DFT results

AgCsF7Mn (P21/m, no. 11)
functional: r2SCAN+U
atomic volume: 16.0 A^3/atom

Eu2O4V (I4/mmm, no. 139)
functional: r2SCAN
atomic volume: 12.8 A^3/atom
experiment: volume = 13.22 Å³/atom (diffraction)